Calculated properties

At the r2SCAN+rVV10 level, Li3TlCl6 in R3, rhombohedral shows a volume per atom of 20.7 Å3/atom.

According to HSEsol, wurtzite InSb in P63mc, hexagonal has a volume per atom of 33.9 Å3/atom. As measured, InSb (F-43m) has a volume of 33.85 Å³/atom (diffraction).

At the PBEsol level, VO in Pm-3m, cubic shows a volume per atom of 9.7 Å3/atom. As measured, VO (Fm-3m) has a volume of 8.74 Å³/atom (diffraction).

At the r2SCAN level, Li2MnAlH6 in P21/c, monoclinic shows a volume per atom of 7.0 Å3/atom.

At the PBE level, rocksalt YS (at 1.5 gigapascals) shows a volume per atom of 20.8 Å3/atom. When YS (Fm-3m) at ambient pressure is measured, the volume is 20.65 Å³/atom (diffraction).

At the PET-OMAD-S (machine-learned potential) level, wurtzite ZnTe in P63mc, hexagonal shows a volume per atom of 28.0 Å3/atom. In experiments on ZnTe (P63mc), the volume is 27.59 Å³/atom (diffraction).

At the PBE0 level, wurtzite LiF shows a volume per atom of 10.0 Å3/atom. In experiments on LiF (Fm-3m), the volume is 8.17 Å³/atom (diffraction).

According to HSE06, TaO2F in P4/mmm has a volume per atom of 15.1 Å3/atom.

At the PBEsol level, YTiGa in P4/nmm, tetragonal shows a volume per atom of 20.9 Å3/atom.

According to r2SCAN, K4Sc5S10 in C2/m, monoclinic has a volume per atom of 24.0 Å3/atom.

At the PBE level, RuCu2Ga3 in Cmmm, orthorhombic shows a volume per atom of 16.3 Å3/atom.

At the GFN1-xTB (tight binding) level, InGaN2 in P3m1, trigonal ((0001) in-plane biaxial strain of +2.4%) shows a volume per atom of 15.5 Å3/atom.

According to PBE, HfTiC2 in P4/mmm, tetragonal has a volume per atom of 11.5 Å3/atom.

According to PBEsol, Pd4Ag2P in P4/mmm has a volume per atom of 15.2 Å3/atom.

According to HSE06, Cs2LiYF6 in Fm-3m has a volume per atom of 17.5 Å3/atom.

At the r2SCAN level, LaNiSb3 in I4mm shows a volume per atom of 25.8 Å3/atom. In the lab, LaNiSb3 (Pbcm) shows a volume of 24.38 Å³/atom (298 K, diffraction).

According to r2SCAN, Cu2Cr3SbSe8 in R-3m has a volume per atom of 21.1 Å3/atom.

According to optB88-vdW, TaReSe4 in P-6m2, hexagonal (at 0.5 gigapascals) has a volume per atom of 21.8 Å3/atom.

At the HSE06 level, KBaBiF6 in P3, trigonal shows a volume per atom of 17.0 Å3/atom.

According to LDA, NaCl-type SrTe has a volume per atom of 35.0 Å3/atom.

At the LDA level, CdZn3O4 in Cm, monoclinic shows a volume per atom of 12.2 Å3/atom.

According to r2SCAN+rVV10, NaOsTeO6 in P2/c, monoclinic has a volume per atom of 12.9 Å3/atom.

At the PBE level, BaI2 in Cmce, orthorhombic shows a volume per atom of 60.0 Å3/atom. In the lab, BaI2 (Pnma) shows a volume of 42.18 Å³/atom (diffraction).

According to RPBE, CrB-type NbB in Cmcm, orthorhombic has a volume per atom of 11.6 Å3/atom. Measurements on NbB (Cmcm) find a volume of 11.39 Å³/atom (diffraction).